First-principles data

RhFe [I41/amd]
functional: GGA-PBEsol
density of states within about 0.2 eV of the Fermi energy: 1.349 states/eV per atom
⟨v_F⟩: 2.693 10⁵ m/s
near-E_F spin polarization: 17.68 %
largest single-site spin moment (m_max): 2.425 μ_B
lab value: RhFe (CsCl structure, Pm-3m): ordered moment 3 μB (for Fe, neutron scattering)

cesium magnesium hydride (CsMgH3) [R-3m], Cu in an interstitial position (Cu_i)
functional: r²SCAN with HSE06 band edges
no. of unpaired e⁻ (charge +3): 0.00
no. of unpaired e⁻ (charge +1): 0.00
no. of unpaired e⁻ (charge 0): 1

Ti5Pd25Te8 [I4/m], (001) surface
functional: r2SCAN meta-GGA
remark: on (001), next to Pd
dissociative adsorption barrier of gas-phase H2S (r2SCAN): 0.41 eV
r2SCAN H2S* dissociation barrier: 0.58 eV
r2SCAN transition-state energy for H2S dissociation: 0.41 eV
r2SCAN energy of H2S fragments coadsorbed on neighboring sites: 0.08 eV

cinnabar-type HgTe
functional: r²SCAN+rVV10
remark: without LO-TO splitting
highest Γ-point phonon frequency: 172 cm^-1
lab value: HgTe (zinc blende, F-43m): highest zone-centre phonon 116 cm⁻¹ (film, 1.5 K, resonant Raman scattering)

Zr2ZnB2 [Cmmm]
functional: r2SCAN meta-GGA
bulk modulus K: 157 GPa

VSe4At [C2/c]
functional: r²SCAN+rVV10
saturation magnetic polarisation J_s: 0.013 T
spin polarisation at the Fermi level: 54 %

sodium indium tin iodide (NaInSn2I6) [R3]
functional: r²SCAN+rVV10
absolute value of eQV_zz/h at the indium nucleus: 21.4 MHz
highest In NQR frequency: 3.57 MHz

SrCo3(CO3)4 [R3]
functional: r²SCAN+U
zz component of the Sr electric-field-gradient tensor in its principal axis system: -5.05 ×10²¹ V/m²
electric field gradient asymmetry η at the strontium nucleus: 0.00
absolute value of eQV_zz/h at the strontium nucleus: 37.2 MHz
highest Sr NQR frequency: 6.21 MHz
zz component of the Co electric-field-gradient tensor in its principal axis system: 9.52 ×10²¹ V/m²
electric field gradient asymmetry η at the cobalt nucleus: 0.34

Sc-Pd-Ag-Al compound ScPdAgAl [F-43m]
functional: r2SCAN meta-GGA
plasma frequency ω_p: 5.13 eV
root-mean-square Fermi velocity: 5.85 ×10⁵ m/s
interconnect figure of merit ρλ: 11.3 ×10⁻¹⁶ Ω m²

K2Pb2Te2Se [C2/m]
functional: r²SCAN+rVV10
formation energy relative to the convex hull: 94 meV/atom
cohesive energy: 3.02 eV per atom
density: 5.02 g/cm³
formation energy with SOC: -0.728 eV per atom

KTlSeS [Ima2]
functional: optB88-vdW
harmonic average of the effective mass of holes over crystal directions: 0.973 mₑ
energy relative to the composition-weighted average of KTlSe2 and KTlS2 in their I4/mcm forms: 6.013 meV/atom

titanium niobium selenide (TiNb2Se6) [C2/m]
functional: r²SCAN+rVV10
imaginary part of the dielectric constant due to interband transitions at 0.5 eV: 19
imaginary part of the dielectric constant due to interband transitions at 0.75 eV: 17
imaginary part of the dielectric constant due to interband transitions at 1 eV: 16
imaginary part of the dielectric constant due to interband transitions at 1.25 eV: 15
imaginary part of the dielectric constant due to interband transitions at 1.5 eV: 12
imaginary part of the dielectric constant due to interband transitions at 2 eV: 6.1

tantalum vanadium cobalt germanide (TaVCo2Ge2) [Pm]
functional: r2SCAN meta-GGA
effective hole mass along a direction 7° from the a axis: 1.2 mₑ
hole effective mass along the b axis: 1.5 mₑ
hole effective mass at 7 degrees from the direction perpendicular to the ab plane: 1.6 mₑ

Hf-Ga-Al compound HfGa4Al [P21/m]
functional: r2SCAN meta-GGA
3p orbital population per Al atom (occupied states): 1.9
barycentre of the filled part of the Al 3p band referenced to the Fermi energy: -4.26 eV

Ce-Zn compound CeZn [Pm-3m]
functional: r2SCAN meta-GGA
atomic volume: 24.9 A^3/atom
lab value: volume 25.33 Å³/atom (diffraction)

FeGaSbO6 [C2/c]
functional: r²SCAN+U
zz component of the Fe electric-field-gradient tensor in its principal axis system: 9.08 ×10²¹ V/m²
electric field gradient asymmetry η at the iron nucleus: 0.25
zz component of the Ga electric-field-gradient tensor in its principal axis system: -4.14 ×10²¹ V/m²
electric field gradient asymmetry η at the gallium nucleus: 0.52
absolute value of eQV_zz/h at the gallium nucleus: 17.1 MHz
highest Ga NQR frequency: 8.94 MHz